Reported measurements

- AlN (wurtzite, P63mc, 4 atoms per cell, 298 K, ultrafine powder, X-ray diffraction): unit cell volume (measured) 41.71 Å³, or 10.43 Å³ per atom
- Ce6B2C3Br3 (P2/m, 14 atoms per cell, diffraction): unit cell volume (measured) 310.9 Å³, or 22.21 Å³ per atom
- CuTlSe2 (chalcopyrite, I-42d, 16 atoms per cell, 298 K): unit cell volume (measured) 394.3 Å³, or 24.64 Å³ per atom
- FeO (rock-salt, Fm-3m, Z = 4, X-ray powder diffraction): unit cell volume (measured) 79.9 Å³, or 9.99 Å³ per atom
- PuCl3 (P63/m, 8 atoms per cell, diffraction): unit cell volume (measured) 199.9 Å³, or 24.99 Å³ per atom
- Ga3Ni2 (D5_13 type, P-3m1, 5 atoms per cell): unit cell volume (measured) 69.95 Å³, or 13.99 Å³ per atom
- NiP2H14O12 (P21/c, 58 atoms per cell, 223 K, diffraction): unit cell volume (measured) 531.8 Å³, or 9.17 Å³ per atom
- MoPO5 (P4/n, Z = 2): unit cell volume (measured) 163.8 Å³, or 11.70 Å³ per atom
- YbAl2Ge2 (P-3m1, Z = 1, 293 K, diffraction): unit cell volume (measured) 106.7 Å³, or 21.34 Å³ per atom
- Mg2GeO4 (Fd-3m, Z = 8, diffraction): unit cell volume (measured) 560.7 Å³, or 10.01 Å³ per atom
- Mg3N2 (cI80, Ia-3, 80 atoms per cell): unit cell volume (measured) 991 Å³, or 12.39 Å³ per atom
- NiTe2O5 (Pnma, 64 atoms per cell, diffraction): unit cell volume (measured) 908.9 Å³, or 14.20 Å³ per atom
- La(OH)3 (hexagonal, P63/m, 14 atoms per cell): unit cell volume (measured) 142.1 Å³, or 10.15 Å³ per atom
- AgBr (fcc, Fm-3m, Z = 4): unit cell volume (measured) 192.5 Å³, or 24.07 Å³ per atom
- Ir3Ge7 (Ir3Sn7 type, Im-3m, Z = 4): unit cell volume (measured) 670.4 Å³, or 16.76 Å³ per atom
- MgCO3 (magnesite, R-3c, hexagonal axes, 30 atoms per cell, single crystal, hydrothermal synthetic crystal): unit cell volume (measured) 279.7 Å³, or 9.32 Å³ per atom